{"formula": "NaHfO(AsO4)", "sg": "C2/c", "xc": "r2SCAN", "distance to the next valence band [eV]": 0.17}
{"formula": "Zr2Be2Cd", "sg": "Cmmm", "xc": "r2SCAN", "quadrupole coupling size (Be) [MHz]": 0.236, "highest NQR line (Be) [MHz]": 0.118, "field gradient Vzz (Cd) [×10²¹ V/m²]": -10.6, "field gradient's asymmetry (Cd)": 0.92}
{"formula": "ZnIn4P4S", "sg": "R3m", "case": "at 600 K", "xc": "r2SCAN+rVV10", "median free path (heat carriers) [nm]": 76, "median speed (heat carriers) [km/s]": 2.4, "median lifetime (heat carriers) [ps]": 29}
{"formula": "(100)-oriented Ba3Sb4 surface", "sg": "Fdd2", "case": "outermost layer 2 Sb, subsurface 3 Ba, from the bulk band edges", "xc": "HSE06", "surface electron affinity [eV]": 3.02}
{"formula": "GdTa3O9", "sg": "P21/m", "case": "(10-1) surface, ending in 2 O over Gd and O", "xc": "r2SCAN", "filled surface states above valence top [eV]": 0.34, "tensile surface stress averaged over directions [N/m]": -0.7}
{"formula": "Mg2MnCl6", "sg": "C2/m", "case": "spins alternating (010) planes", "xc": "rMS-RPBEl", "remark": "doubtful: it includes the strain energy of another functional's geometry", "energy relative to the ferromagnetic start [meV per Mn atom]": 1.80}
{"formula": "Lu3TaO7", "sg": "P-1", "case": "hole-type charge carriers", "xc": "r2SCAN + SOC", "Seebeck coefficient at 600 K (doping 1e+18 per cm³) [μV/K]": 758, "Seebeck coefficient at 600 K (doping 1e+19 per cm³) [μV/K]": 559, "Seebeck coefficient at 600 K (doping 1e+20 per cm³) [μV/K]": 362, "Seebeck coefficient at 600 K (doping 1e+21 per cm³) [μV/K]": 172}
{"formula": "caesium magnesium phosphate (CsMgPO4)", "sg": "P21/c", "xc": "r2SCAN", "vibrational free energy (50 K) [meV/atom]": 79, "vibrational free energy (100 K) [meV/atom]": 76, "vibrational free energy (200 K) [meV/atom]": 62, "vibrational free energy (298 K) [meV/atom]": 41, "vibrational free energy (600 K) [meV/atom]": -56, "vibrational free energy (1000 K) [meV/atom]": -237}
{"formula": "KLiPb2Br6", "sg": "R3", "xc": "r2SCAN+rVV10", "hole mass (in the ab plane) [m_e]": 0.75, "hole mass (along c) [m_e]": 0.77}
{"formula": "I4/mcm Ta2Si(101) on Pnma InSbS3(001)", "xc": "r2SCAN+rVV10 with HSE06 band edges", "remark": "this method failed a lab check: a barrier's change between two metals on one substrate", "electron barrier [eV]": 0.25, "hole barrier [eV]": 1.90}
{"formula": "trinickel phosphide (Ni3P)", "sg": "I-4", "xc": "r2SCAN", "interband ε2 (3 eV)": 11, "interband ε2 (5 eV)": 7.3}
{"formula": "barium diiodide (BaI2)", "sg": "Pa-3", "case": "(100) surface", "xc": "r2SCAN", "remark": "perhaps lowered by a distortion", "surface energy [J/m2]": 0.19}
{"formula": "Sc5CoAu2", "sg": "Pbam", "xc": "r2SCAN", "magnetic moment [μB/atom]": 0.00}
{"formula": "CuMnPO4", "sg": "Cmcm", "xc": "Meep, on r2SCAN+U with the gap of HSE06", "wire-grid extinction ratio at 248 nm [dB]": 2.5, "wire-grid transmittance at 248 nm [%]": 89}
{"formula": "K2Te", "sg": "Fm-3m", "xc": "vdW-DF-cx", "theoretical least direct gap [eV]": 2.28}
{"formula": "tetragonal AlInAs2 (112) [zincblende (110)] on top of tetragonal AgInSe2 (110), lattice match 2", "xc": "HSE06", "remark": "not checked against measurements", "valence offset (film less substrate) [eV]": 0.36, "conduction offset (film less substrate) [eV]": 0.88}
{"formula": "In3GaAl2Sb6", "sg": "Cm", "case": "Cm configuration, 67% heteroatomic pairs", "xc": "HSE06", "density [g/cm³]": 5.185, "mean distance to the nearest neighbour [Å]": 2.718, "lattice constant a [Å]": 15.57, "lattice constant b [Å]": 8.967, "lattice constant c [Å]": 13.45, "β of the conventional cell [°]": 125.2}
{"formula": "Sc4Pd3Ag", "sg": "P4/mmm", "xc": "r2SCAN", "unscreened plasma energy of free electrons [eV]": 5.61, "least unscreened plasma energy over polarisations [eV]": 4.26, "plasmonic quality −ε1/ε2 at 633 nm": 0.83, "sunlight absorbed by an opaque piece [%]": 38, "daylight through a 10 nm film [%]": 59, "mean interband ε2 from 800 to 2500 nm": 17}
{"formula": "V3O5F", "sg": "Amm2", "xc": "r2SCAN+U", "hole mass (along b) [m_e]": 1.3, "hole mass (along c) [m_e]": 1.5}
{"formula": "Ni2W(CN)8", "sg": "I4/mcm", "xc": "r2SCAN", "mean phonon frequency (Ni) [cm-1]": 287, "mean phonon frequency (W) [cm-1]": 209, "mean phonon frequency (C) [cm-1]": 716, "mean phonon frequency (N) [cm-1]": 632}
{"formula": "C5H8N4OS", "sg": "P21/c", "xc": "r2SCAN+rVV10", "energy above hull [meV/atom]": 186, "cohesive energy [eV/atom]": 4.51, "density [g/cm³]": 1.56}
{"formula": "non-crystalline indium germanium oxide (Ge/(In+Ge) = 0.13)", "xc": "r2SCAN+rVV10", "remark": "a learned potential made the glass", "electronic dielectric constant": 4.31, "static dielectric constant": 15.0}
{"formula": "Na6O(AsO4)I", "sg": "F-43m", "xc": "r2SCAN", "electron effective mass [m_e]": 0.40}
{"formula": "Hf2PdGa", "sg": "P4/mmm", "xc": "r2SCAN", "plasma frequency [eV]": 4.40, "rms Fermi velocity [×10⁵ m/s]": 4.67, "resistivity times mean free path [×10⁻¹⁶ Ω m²]": 12.6, "lowest plasma frequency [eV]": 3.90, "highest plasma frequency [eV]": 4.63, "resistivity times mean free path along best axis [×10⁻¹⁶ Ω m²]": 11.2}
{"formula": "Cd2Zn4S5Se", "sg": "R3m", "xc": "LDA", "electron effective mass [m_e]": 0.12}
{"formula": "CuZn2GaS4", "sg": "I-42m", "case": "Zn on Ga's site", "xc": "r2SCAN with HSE06 band edges", "unpaired electrons (charge 0)": 1, "unpaired electrons (charge -1)": 0.00}
{"formula": "HfNiPdGa", "sg": "F-43m", "xc": "r2SCAN", "remark": "metallic, and in good metals electrons carry most of the heat", "bulk over shear modulus": 10.1, "longitudinal sound speed [km/s]": 4.11, "transverse sound speed [km/s]": 1.22, "mean sound speed [km/s]": 1.39, "Debye temperature [K]": 167, "minimum lattice thermal conductivity [W/(m K)]": 0.60}
{"formula": "Hg2Mn3O8", "sg": "C2/m", "xc": "r2SCAN+U shifted to the HSE06 gap", "refractive index at long wavelengths": 2.50, "electronic permittivity": 6.27, "refractive index at 589 nm": 2.68, "birefringence at long wavelengths": 0.093, "birefringence at 589 nm": 0.140, "Abbe number": 10}
{"formula": "yttrium trifluoride (YF3)", "sg": "P63/m", "xc": "r2SCAN", "static dielectric constant": 7.2, "experiment": "YF3 (Pnma): static permittivity = 9.723 (along b, 295 K, polarized infrared reflectance)"}
{"formula": "Sr2Au4Sn3Ge", "sg": "P-4m2", "xc": "r2SCAN", "mean Bader basin volume (Sr) [Å³]": 20.2, "mean Bader basin volume (Au) [Å³]": 27.6, "mean Bader basin volume (Sn) [Å³]": 23.7, "mean Bader basin volume (Ge) [Å³]": 21.6}
{"formula": "NpPd2Ge2", "sg": "I4/mmm", "xc": "PBEsol", "magnetic moment [μB/atom]": 0.77}
{"formula": "silver indium ditelluride (AgInTe2)", "sg": "Pna21", "xc": "r2SCAN + SOC", "remark": "The undoped crystal's own electrons and holes change the coefficient by 10 μV/K or more up to 10¹⁸ per cm³ at 600 K and up to 10¹⁹ at 900 K, and the second set's often at heavier doping and lower temperature too. Those values, of which some even have their sign reversed, hang on the gap, and on giving electrons and holes the same relaxation time. r2SCAN usually makes a gap too narrow. HSE06 gives these bands a gap of 0.85 eV", "undoped Seebeck coefficient (300 K) [μV/K]": -629, "undoped Seebeck coefficient (600 K) [μV/K]": -325, "undoped Seebeck coefficient (900 K) [μV/K]": -217}